Computed values

Cd (Fm-3m) was studied in r2SCAN+rVV10, where its ρ_calc equals 8.83 g/cm3, its cohesive energy per atom equals 1.31 eV atom⁻¹ and its Fermi-level density of states equals 0.337 per eV per atom. In the lab, Cd (P63/mmc) shows a cohesive energy of 27 kcal/mol (atomization energy). In the lab, Cd (hcp, P63/mmc) shows a density of 8650 kg/m³ (293 K).
orthorhombic rhodium sesquisulfide (Pbcn) was studied in SCAN, where its volume equals 15.7 A^3/atom. Experimentally, it has a volume of 15.54 Å³/atom (diffraction).
orthorhombic Ni5CuGa6 (Cmmm) was studied in r2SCAN, where its R(450 nm) equals 45 %, its R(550 nm) equals 50 %, its R(633 nm) equals 45 % and its R(650 nm) equals 43 %.
Within r2SCAN, the In 3d core level of chalcopyrite CuInSe2 (I-42d) (reference: indium, in space group 139) is found to have an E_B referred to the Fermi level of 444.64 eV, a core-level shift (CLS) of 0.74 eV, a ΔBE (initial-state contribution) of 0.32 eV and a core-hole screening contribution to the binding energy shift of 0.42 eV.
Within r2SCAN, NaNiH3 (Pm-3m) is found to have a bulk modulus K of 78 GPa. Experiment gives it a bulk modulus of 69.9 GPa (powder, 295 K, in situ synchrotron XRD on decompression).
hexagonal TaRuGe (P-6m2) was studied in r2SCAN, where its volume equals 15.3 A^3/atom.
rhombohedral Ga2Al2PSb3 (R3m) was studied in r2SCAN, where its volume equals 27.0 A^3/atom.
monoclinic HgInAs (C2/m) (uniaxial strain ∥ [001]: +2.4%) was studied in HSE06, where its computed band-gap energy equals 0.00 eV.
CB electrons in triclinic Rb2UO2Cl4·2H2O (P-1) was studied in HSE06 + spin-orbit coupling (remark: The electrons are so heavy that they may hop rather than move in bands, which the calculation assumes), where its 900 K Seebeck coefficient when doped to 1e+18 carriers per cubic centimeter equals -770 μV K⁻¹, its 900 K Seebeck coefficient when doped to 1e+19 carriers per cubic centimeter equals -571 μV K⁻¹, its 900 K Seebeck coefficient when doped to 1e+20 carriers per cubic centimeter equals -372 μV K⁻¹ and its 900 K Seebeck coefficient when doped to 1e+21 carriers per cubic centimeter equals -164 μV K⁻¹.
zero-dimensional perovskite Cs4PbBr6 (R-3c) was studied in r2SCAN and r2SCAN+rVV10, where its static ε_r equals 7.1.
tetragonal MgSc2Fe (P4/mmm) (+2% (001) biaxial strain) was studied in SevenNet-0 (machine-learned potential) (remark: without LO-TO splitting), where its highest phonon wavenumber at q = 0 (without LO–TO splitting) equals 203 cm⁻¹.
Within r2SCAN, monoclinic Cu2AgAl3S6 (C2) is found to have a static ε_r of 7.9.
Within r2SCAN, the (100) surface of CaHfS3 (Pnma) (ending in 2 S over Ca) is found to have a tensile surface stress τ averaged over in-plane directions of 0.6 N/m.
Within PBEsol, orthorhombic BaPbHf2O6 (Pmm2) (sheared by +6.75% between the [001] and [010] axes) (remark: without LO-TO splitting) is found to have a highest phonon wavenumber at q = 0 (without LO–TO splitting) of 742 cm⁻¹.
MgTe2(100) [Pa-3] on CdP2(010) [Pna2_1] was studied in r2SCAN+rVV10, where its interfacial work of separation equals 0.52 J/m^2, its minimum interfacial distance equals 2.66 Å and its dipole potential step across the interface equals 0.89 eV.
Y2NiIr3Ge4 (P-4m2) was studied in r2SCAN, where its volume equals 17.4 A^3/atom.
amorphous tin-germanium-sulfur (12 at.% Sn, 35 at.% Ge and 53 at.% S) was studied in r2SCAN+rVV10 (remark: a learned potential made the glass), where its electronic dielectric constant equals 9.11 and its ε_static equals 18.6.
rhombohedral LiCa2CuSeS2 (R3m) was studied in r2SCAN, where its ρ_calc equals 3.50 g/cm3, its formation energy with respect to competing phases equals 25 meV/atom and its cohesive energy per atom equals 4.30 eV atom⁻¹.
CaCuGeO4·H2O (P21/c) (at 300 K) was studied in r2SCAN, where its cubic-to-harmonic force ratio in percent at classical thermal displacements equals 17, its percent of heat-carrying phonon scattering due to four-phonon processes equals 7 and its off-diagonal contribution to lattice thermal conductivity in percent equals 9.
monoclinic Pd(BF4)2 (C2/m) was studied in r2SCAN+rVV10, where its B/G equals 2.27, its longitudinal speed of sound equals 3.21 km s⁻¹, its shear sound velocity equals 1.69 km s⁻¹, its average elastic wave velocity v_m equals 1.89 km s⁻¹, its Debye temperature T_D equals 249 K and its κ_L,min equals 0.72 W m-1 K-1.
Within r2SCAN, orthorhombic Y2NiRuZn (Imm2) is found to have a G-modulus of 35.1 GPa, an E-modulus of 94.5 GPa, a Poisson's ratio of 0.34, a ρ_calc of 7.01 g/cm3, a bulk modulus (K) of 101 GPa and a universal anisotropy factor A_U of 0.62.
Within r2SCAN+rVV10, monoclinic Ba6Se5 (C2/m) is found to have a computed band-gap energy of 0.00 eV.
Within r2SCAN, monoclinic BaCu(SeO3)2 (C2/c) (at T = 300 K) is found to have a κ_lat of 1.6 W m-1 K-1, an isotopically pure κ_ph of 1.6 W m-1 K-1, a phonon thermal conductivity for a grain size of 100 nm of 1.4 W m-1 K-1, a phonon thermal diffusivity of 0.81 mm²/s, a C_V/V of 1.94 MJ/(m³ K) and a heat-capacity-weighted anharmonic linewidth (% of frequency) of 3.6.
Within r2SCAN+rVV10, rhombohedral Rb2KAmCl6 (R-3m) is found to have a magnitude of the spin contribution to the americium magnetic moment in the presence of SOC of 5.52 μB and a total spin moment (SOC included) of 5.83 μB per formula unit.
Within r2SCAN, tetragonal Na4NpO5 (I4/m) (at T = 600 K) is found to have a phonon frequency below which 50% of the heat is carried of 54 cm⁻¹ and a phonon frequency below which 90% of the heat is carried of 438 cm⁻¹.
Within MGGAC, tetragonal BaHgAsH (P4/nmm) (-1.5% (001) biaxial strain, out-of-plane dimension fixed) is found to have an electronic DOS in a window of about ±0.2 eV centered on the Fermi energy of 0.043 states/eV per atom.
triclinic LiMnO(PO4) (P-1) was studied in r2SCAN+U, where its G-modulus equals 62.1 GPa, its E-modulus equals 159 GPa, its Poisson's ratio equals 0.28, its ρ_calc equals 3.61 g/cm3, its bulk modulus (K) equals 115 GPa and its universal anisotropy factor A_U equals 2.6.
monoclinic LuMgF5 (P2_1/c) was studied in r2SCAN, where its ρ_calc equals 5.60 g/cm3, its formation energy with respect to competing phases equals 76 meV/atom and its cohesive energy per atom equals 5.57 eV atom⁻¹.
Within r2SCAN+rVV10, WN(10-10) [P-6m2] on BeSe(110) [F-43m] (remark: this method failed a lab check: work of separation) is found to have an interfacial work of separation of 0.328 J/m^2.
An O vacancy defect (Vac_{O}) in monoclinic CoNbO4 (C2/m) (Wyckoff 4i, x = 0.26, y = 0, z = 0.64, at equilibrium with the decomposition phases) was studied in r2SCAN with HSE06 band edges (remark: further charges may be stable), where its defect formation energy at the valence band maximum (q = +1) equals 0.69 eV and its defect formation energy at the valence band maximum (q = 0) equals 2.98 eV.
monoclinic K2TeBr3Cl3 (Cm) was studied in r2SCAN (remark: doubtful: two programs disagree under PBEsol), where its a equals 10.35 Å.
C11H15Cl6NO3 (P21) was studied in r2SCAN+rVV10, where its ΔH_f equals -0.37 eV atom⁻¹.